Simulation summary

Cu₃Zr₅ (P4/mmm, No. 123)
functional: r2SCAN
remark: metallic, and in good metals electrons carry most of the heat
B/G: 2.59
longitudinal sound velocity vL: 4.96 km/s
shear sound velocity: 2.50 km/s
average speed of sound: 2.81 km/s
θ_Debye: 314 K
theoretical minimum κL: 0.78 W/m·K

chromium sulfide chloride (R3m, No. 160)
functional: r2SCAN+rVV10 shifted to the HSE06 gap
refractive index at 589 nm (E ⊥ c): 2.62
index of refraction for c-polarized light (589 nm): 2.28

Au3Zn2Al2 (C2/m)
functional: r2SCAN
distance between the nearest gold and aluminum atoms: 2.51 Å
distance between the nearest gold and zinc atoms: 2.65 Å

CrNb₂Pt₉ (P4/mmm, No. 123)
functional: r2SCAN+SOC
μ_orb of Cr (spins ∥ c): 0.054 μ_B

Ti2TaB4 (Immm)
functional: r2SCAN
nearest-neighbour spacing d(B–B): 1.79 Å
distance between the nearest titanium and boron atoms: 2.33 Å
distance between the nearest tantalum and boron atoms: 2.42 Å

Br₆Ca₂Pu (R-3, No. 148)
functional: r2SCAN+rVV10 shifted to the HSE06 gap
calculated absorption onset relative to the band gap: 0.02 eV
photon energy hν at the 10 per micron onset of direct absorption: 1.78 eV
coefficient of direct absorption for 589 nm light: 1.8 per μm
η_max of an ideal 0.5 μm thick solar cell (direct transitions only): 25.3 %

AlNi₆Zn₅ (P2/m, No. 10)
functional: r2SCAN
mean atomic volume: 11.6 Å^3/atom

Bi₂SbSe₃ (P-3m1, No. 164)
functional: r2SCAN+rVV10
mean energy of the filled antimony 5p states measured from the Fermi level: -2.76 eV
Se 4p electron count per atom (filled states): 4.5
mean energy of the filled selenium 4p states measured from the Fermi level: -3.22 eV

Na2LaSbS4 (C2)
functional: r2SCAN+rVV10
pressure coefficient of the mean refractive index: 38.22 10⁻³ per GPa
largest stress-optical coefficient: 47.07 per TPa
max. AOFM for longitudinal acoustic waves: 126.80 10⁻¹⁵ s³/kg
Brillouin figure (n⁷p²/ρv)_max: 6040.3 10⁻⁹ m² s/kg

CN₃Ti₄ (R-3m, No. 166)
functional: r2SCAN
mean net atomic charge of Ti from Bader analysis: 1.84 e
mean net atomic charge of C from Bader analysis: -1.91 e
mean net atomic charge of N from Bader analysis: -1.81 e

Co₃FeS₄ (P-43m, No. 215), (110) facet, terminated by a half-occupied layer of Co₂S₂ over CoFeS₂
functional: r2SCAN
mean in-plane tensile surface stress: -0.4 N/m

chalcopyrite beryllium silicon nitride (I-42d, No. 122), substitutional aluminum on the silicon site (Al_Si)
functional: r2SCAN with HSE06 band edges
remark: further charges may be stable
unpaired-spin count for q = 0: 1
unpaired-spin count for q = -1: 0.00

Sc2TaNbN4 (R3m), 1 + 1 superlattice
functional: r2SCAN
formation energy: -1.77 eV per atom

Pmmn CuTe(001) on Pnna GeAsSe(001)
functional: r2SCAN+rVV10
remark: this method failed a lab check: work of separation
work of separation W_sep: 0.254 J/m^2

Cl₄FePd (I-4, No. 82), up-up-down-down spin configuration
functional: HSE06
calculated band gap: 1.68 eV

CsHo2Te3 (P-6m2)
functional: r2SCAN, from the Fermi surface
⟨ωp⟩: 2.31 eV

L12 MnPt3 (Pm-3m), at 600 K
functional: r2SCAN
median free path ℓ of the phonons that carry heat: 9.3 nm
median group speed of heat-conducting phonon modes: 1.9 km/s
median heat-carrier lifetime: 4.4 ps

ordered Cd₀.₅Zn₀.₅Se (Cm, No. 8)
functional: r2SCAN and r2SCAN+rVV10
index of refraction (polarization at polar angle 86° from z, azimuth 0° from x): 2.544
refractive index nb (E ∥ b): 2.545
index of refraction (polarization at polar angle 4° from z, azimuth 180° from x): 2.562

N₃ScTi₂ (Immm, No. 71), (103) facet
functional: r2SCAN
work function: 2.47 eV

D019 InNi₃
functional: r2SCAN+rVV10
calculated band gap: 0.00 eV
experimental value: band gap = 0 eV (a metal, no gap)

Al₄In₃Sr₁₁ (Fm-3m, No. 225), neutral indium vacancy defect (v_In), at the In-rich extreme
functional: r2SCAN
unrelaxed defect formation energy: 1.64 eV
Δμ_tot: 1.1 μ_B

AgBiGe (P3m1, No. 156)
functional: PET-OMat-S (machine-learned potential)
mean atomic volume: 24.2 Å^3/atom

amorphous Si78Mg14Y8 oxynitride with 37% N
functional: r2SCAN
remark: a learned potential made the glass
formation energy per atom: -2.211 eV per atom

MgO₈Sc₄Zn (R3m, No. 160), neutral scandium vacancy defect (v_Sc) (6-fold site), relative to the pure elements, supercell of 28 atoms
functional: HSE06
E_f: 13.67 eV